First-principles data

## BaLaTiS4 [P4/nmm]
HSE results
V/N: 25.6 Å3/atom

## BaPtH4 [Immm]
r²SCAN results
V/N: 14.2 Å3/atom

## AgHf2O3(BO3) [P321]
r²SCAN results
V/N: 11.8 Å3/atom

## AuCu2Al3 [P4/mmm]
OFR2 results
V/N: 14.1 Å3/atom

## MgZn5S2Te4 [P3m1], at 6 GPa
HSE results
V/N: 24.1 Å3/atom

## WPd3 [I4/mmm], at 5 GPa
GGA-PBEsol results
V/N: 14.3 Å3/atom

## Pt4CuZn3 [I4/mmm], +3% biaxial strain in the (110) plane
GGA-PBEsol results
V/N: 14.3 Å3/atom

## Au2InGaO4 [P-6m2]
r2SCAN+D3(BJ) results
V/N: 13.2 Å3/atom

## Y12MgCo6 [Im-3]
r²SCAN results
V/N: 24.8 Å3/atom

## Ba5Sb2OSe [P4/mmm]
GGA-PBEsol results
V/N: 35.8 Å3/atom

## Si4GeSn3 [Pmm2], at 0.5 GPa
SCAN+rVV10 results
V/N: 24.9 Å3/atom

## Li5TiCl8 [Cmmm]
r2SCAN+U results
V/N: 19.4 Å3/atom

## Eu4Sb2O [I4/mmm]
r2SCAN+rVV10 results
V/N: 28.0 Å3/atom

## Sr2CuNiCoFeN4 [P1]
r²SCAN results
V/N: 13.8 Å3/atom

## VSn2 [P6422]
PET-OMat-S (machine-learned potential) results
V/N: 19.8 Å3/atom
observed: VSn2 (Fddd): volume 20.24 Å³/atom (diffraction)

## Pt2RhAl [P4/mmm]
HISS results
V/N: 14.1 Å3/atom

## Cs3RhO3 [Cmcm]
r2SCAN+rVV10 results
V/N: 24.8 Å3/atom

## ZrGeO4 [I-4m2]
r²SCAN results
V/N: 12.4 Å3/atom
observed: ZrGeO4 (I41/a): volume 10.41 Å³/atom (diffraction)

## SrGa4O7 [C2/c], -0.8% uniaxial strain along [001]
HSE results
V/N: 14.3 Å3/atom
observed: unstrained SrGa4O7 (C2/c): volume 14.11 Å³/atom (diffraction)

## Ba2NpTiO6 [Fm-3m]
r²SCAN results
V/N: 14.8 Å3/atom

## K4SeS3 [P3m1]
r²SCAN results
V/N: 31.0 Å3/atom

## cubic Cs2NaAlF6 [Fm-3m], +2% biaxial strain in the (001) plane
HSE results
V/N: 16.5 Å3/atom
observed: unstrained Cs2NaAlF6 (R-3m): volume 16.46 Å³/atom (diffraction)

## La2Zn4Ge3Si [P-4m2]
r²SCAN results
V/N: 19.6 Å3/atom

## ZrTa3Ni2 [Fmm2]
r²SCAN results
V/N: 16.0 Å3/atom

## ilmenite-type SnTiO3
HISS results
V/N: 16.4 Å3/atom

## Zr5In [Cmmm]
GGA-PBEsol results
V/N: 21.9 Å3/atom

## Ni3GeSe4 [Pc]
r²SCAN results
V/N: 19.7 Å3/atom

## MnSn2 [I4/mcm]
rev-vdW-DF2 results
V/N: 19.7 Å3/atom
observed: volume 19.94 Å³/atom (157 K, diffraction)

## Mg2Co3Ge [R-3m]
r²SCAN results
V/N: 13.8 Å3/atom

## SrHf0.625Sn0.375O3 [I4/mcm], chemically disordered alloy
r²SCAN results
remark: The cell didn't keep the structure that is given, since the atoms of one kind of site moved 0.32 Å together, so its values are those of a distorted form
V/N: 13.5 Å3/atom

## Sr2OTe [P4/nmm]
HSEsol results
V/N: 30.2 Å3/atom

## GdV0.125Al0.875O3 [Pnma], chemically disordered alloy
r2SCAN+U results
V/N: 10.5 Å3/atom